C11H13NO3 (P21) by r²SCAN+rVV10 → calculated minimum direct band gap 3.15 eV
Ru$_2$Sc$_3$Zn (P4/mmm, No. 123) by r2SCAN → absorptive part of the interband relative permittivity at 3 eV 12, absorptive part of the interband relative permittivity at 5 eV 11
InTe$_2$Th$_3$ (Cmcm, No. 63) by r²SCAN+rVV10 → E$_{form}$ -0.97 eV atom⁻¹
CaF$_2$ (Pnma, No. 62), at 300 K by r2SCAN → frequency ω at which the normalized cumulative κ$_L$ reaches 50% 92 cm-1, frequency ω at which the normalized cumulative κ$_L$ reaches 90% 294 cm-1
ordered GeTe$_{0.5}$Se$_{0.5}$ (Pm, No. 6), interstitial cobalt atom ($\mathrm{Co_{i}}$) by r²SCAN+rVV10, against HSE06's band edges → acceptor charge transition level referenced to the VBM 0.08 eV, deepest defect energy level (above the VBM or below the CBM, whichever is closer) 0.08 eV
Ga$_2$GeO$_6$Sr (C2/c, No. 15) by r²SCAN shifted to the HSE06 gap → index of refraction along b at a wavelength of 589 nm 1.72, refractive index n at 589 nm for polarisation normal to (100) 1.73, n (E ∥ c, λ = 589 nm) 1.80
NiRb$_2$S$_4$V (Fddd, No. 70) by r²SCAN+rVV10 shifted to the HSE06 gap → calculated onset energy in excess of the band gap E$_g$ 0.14 eV, threshold energy for direct absorption of 10 per micrometer 2.06 eV, absorption coefficient at 589 nm from direct transitions 18 per μm, photovoltaic efficiency limit of a 0.5 μm film from direct optical transitions 18.7 %
Al$_3$Ga$_4$N$_7$ (R3m, No. 160) by HSE06 → calculated energy band gap 3.09 eV
CdAs2 (I4122), C on As's site, in the growth that favours it most by r²SCAN+rVV10 with HSE06 band edges → formation energy for E$_F$ in the middle of the band gap 3.21 eV
CeCuS$_2$SeSr (Cmcm, No. 63) by r²SCAN shifted to the HSE06 gap → refractive index in the long-wavelength limit 2.28, ε$_∞$ 5.20, n at 589 nm 2.37, long-wavelength Δn 0.093, optical anisotropy Δn (589 nm) 0.118, threshold energy for direct absorption of 1 per micrometer 2.83 eV
Ga$_3$Ti$_2$Zn$_3$ (Pmmm, No. 47) by r2SCAN (remark: metallic, and in good metals electrons carry most of the heat) → Pugh ratio (K/G) 1.47, compressional wave velocity 5.65 km/s, transverse acoustic velocity 3.37 km/s, average sound velocity 3.73 km/s, Debye temperature θ$_D$ 453 K, minimum lattice thermal conductivity 1.1 W m-1 K-1
Br$_2$Cl$_2$OTaTl (C2, No. 5), neutral bromine vacancy ($\mathrm{V_{Br}}$), Br-rich by r²SCAN+rVV10 → energy of formation with atoms fixed at their unrelaxed positions 3.41 eV
Mo$_5$NbW$_6$ (Immm, No. 71) by r2SCAN → absorption cross section per particle volume (C$_{abs}$/V) for a small sphere immersed in water, 400 to 700 nm 10 μm²/μm³, absorption cross section per particle volume (C$_{abs}$/V) for a small sphere immersed in water, 700 to 1350 nm 4.5 μm²/μm³
AgTi (P4/mmm, No. 123) by PET-MAD-S 1.6 (machine-learned potential) → lowest q = 0 optical phonon frequency ν$_{opt}$ (minus sign if imaginary) 171.6 cm-1
CoAuAl2 (P4/mmm) by r2SCAN → EFG tensor eigenvalue V$_{zz}$ for Co 1.21 ×10²¹ V/m², Co-site field-gradient asymmetry parameter 0.04, absolute value of the nuclear quadrupole coupling constant of cobalt 12.3 MHz, maximum cobalt nuclear quadrupole resonance (NQR) frequency 2.63 MHz, EFG tensor eigenvalue V$_{zz}$ for Al 0.18 ×10²¹ V/m², Al-site field-gradient asymmetry parameter 0.09
Ba$_6$Lu$_2$Mo$_3$O$_{18}$ (R$\bar{3}$m, No. 166) by r2SCAN → formation energy relative to the convex hull 0.0 meV atom⁻¹, cohesive energy E$_c$ 6.09 eV atom⁻¹, density 6.92 g/cc
RbC4N5 (P21/c) by r2SCAN → slope of E$_g$ versus pressure -94.2 meV/GPa, calculated band gap volume deformation potential 0.98 eV, calculated V(∂E$_g$^dir/∂V) 0.67 eV, K 10.3 GPa
B$_2$Mo$_5$P (I4/mcm, No. 140), (101) surface, top layer Mo, then P by r2SCAN → E$_{vac}$ − E$_F$ 3.86 eV
popovite (As$_2$Cu$_5$O$_{10}$) by r2SCAN → average Cu vibrational frequency ω$_{av}$ 192 cm-1, average As vibrational frequency ω$_{av}$ 322 cm-1, average O vibrational frequency ω$_{av}$ 455 cm-1
Ca$_2$FN$_2$ (C2/c, No. 15) by r²SCAN + spin-orbit coupling (remark: The undoped crystal's own electrons and holes change the coefficient by 10 μV/K or more up to 10²¹ per cm³ at 300 K, up to 10²¹ at 600 K and up to 10²¹ at 900 K, and the second set's often at heavier doping and lower temperature too. Those values, of which some even have their sign reversed, hang on the overlap, and on giving electrons and holes the same relaxation time. r2SCAN can close a real gap. HSE06 gives these bands no gap) → undoped electrical conductivity over relaxation time at room temperature 130 ×10¹⁸ per Ω m s, undoped electrical conductivity over relaxation time at 600 K 130 ×10¹⁸ per Ω m s, undoped electrical conductivity over relaxation time at 900 K 130 ×10¹⁸ per Ω m s
CaF$_6$Np (Fm$\bar{3}$m, No. 225) by r2SCAN → formation energy relative to the convex hull 72 meV atom⁻¹, cohesive energy E$_c$ 5.51 eV atom⁻¹, density 3.76 g/cc, E$_{form}$ (SOC) -4.049 eV atom⁻¹
alpha-AsMn (P6$_3$/mmc, No. 194) by HSE06+D3 → atomic volume 17.8 Å^3/atom; vs measured: AsMn (Pnma): volume 16.73 Å³/atom (diffraction)
MnSbS2Br (C2/m) by HSE06 → ε$_∞$ 7.47, refractive index (RI) 2.73, birefringence 0.484, normal-incidence reflectance below the band gap 0.215, α$_e$ 18.6 Å³ per formula unit
AsCsMg (P4/nmm, No. 129) by r2SCAN → temperature coefficient of the conduction band edge at room temperature (fixed lattice) -0.03 meV/K, zero-point renormalization of the conduction band minimum at fixed lattice parameters -23 meV, electron–phonon renormalisation of the conduction band minimum at room temperature with fixed lattice parameters -26 meV